Simulation summary

When LaCN2Cl in P21/m (-1.2% biaxial strain in the (001) plane) is calculated with DFT (PBEsol) (remark: without LO-TO splitting), the highest phonon wavenumber at q = 0 (without LO–TO splitting) is 2083 cm^-1.

We ran r2SCAN+rVV10 on cubic cesium cadmium trichloride and found that its n(Cs 5p) per atom summed over filled states is 6.0, its centroid of the occupied Cs 5p PDOS (E_VBM = 0) is -5.91 eV, its n(Cd 4d) per atom summed over filled states is 10, its centroid of the occupied Cd 4d PDOS (E_VBM = 0) is -6.73 eV, its n(Cl 3p) per atom summed over filled states is 5.7 and its centroid of the occupied Cl 3p PDOS (E_VBM = 0) is -1.26 eV.

When the Sr_La–V_La center in rhombohedral lanthanum aluminium oxide in R-3c is calculated with HSE06 hybrid DFT (remark: Sr_La–v_La(0) has rearranged away from the named sites; the host may rearrange around Sr_La–v_La(0)), the M_tot (q = 0) is 0 μB.

We ran r2SCAN meta-GGA on the Ga_Si defect in amorphous SiN1.333 (mean over sites, Fermi level at the valence band's top, against α-Ga and Si) (remark: the same calculation in HSE06 failed its lab check in oxides; a learned potential made the glass) and found that its E_form for charge state 0 is 2.79 eV, its E_form for charge state -1 is 3.01 eV, its E_form for charge state -2 is 5.59 eV and its E_form for charge state -3 is 8.70 eV.

We ran r2SCAN+rVV10 on BiIn3 in I4/mmm and found that its perceptual lightness L* is 91, its colour parameter a* is 1, its b* is -1 and its C* is 2.

We ran r2SCAN+U on NiSb2O6 in P42/mnm and found that its E_hull is 0.0 meV/atom, its theoretical density is 6.58 g cm⁻³ and its SOC-corrected formation energy is -1.610 eV/atom.

We ran r2SCAN meta-GGA on Ba2NiPdN in P4/mmm and found that its V_zz(Ba) is -21.8 ×10²¹ V/m², its EFG asymmetry parameter η at the Ba site is 0.96, its Ba quadrupolar coupling magnitude is 124 MHz, its position of the highest-frequency peak in the barium NQR spectrum is 71.1 MHz, its V_zz(Ni) is -2.87 ×10²¹ V/m² and its EFG asymmetry parameter η at the Ni site is 0.00.

We ran r2SCAN meta-GGA on Cu6Th in Pnma and found that its unscreened plasma frequency is 3.38 eV, its Fermi-surface rms average of v_F is 3.83 ×10⁵ m/s, its bulk resistivity × electron mean free path is 17.8 ×10⁻¹⁶ Ω m², its ħω_p,min is 3.20 eV, its largest principal value of ω_p is 3.64 eV and its figure of merit ρλ along the optimal transport axis is 15.9 ×10⁻¹⁶ Ω m².

We ran r2SCAN+rVV10 on Rb2SbCl3F2 in P-1 and found that its B/G ratio is 2.26, its speed of sound (longitudinal) is 3.08 km s⁻¹, its shear sound velocity is 1.63 km s⁻¹, its mean sound velocity v_m is 1.82 km s⁻¹, its Debye temperature is 184 K and its minimum lattice thermal conductivity is 0.41 W/(m K).

We ran r2SCAN+rVV10 on chromium antimony triselenide in Pnma and found that its largest atomic magnetic moment is 2.91 μB, its J_s is 0.30 T and its E(lowest non-FM order) − E(FM) is 2 meV per magnetic atom. In the lab, it shows a saturation moment per atom of 0.6 μB (polycrystal, saturation magnetisation by VSM at 1.8 K).

When Rb2NaUI6 in P21/c is calculated with r2SCAN+U, the formation energy per atom is -1.53 eV/atom.

We ran r2SCAN meta-GGA on Ca3F7 in C2/m and found that its calculated minimum vertical gap between the valence and conduction bands is 1.69 eV.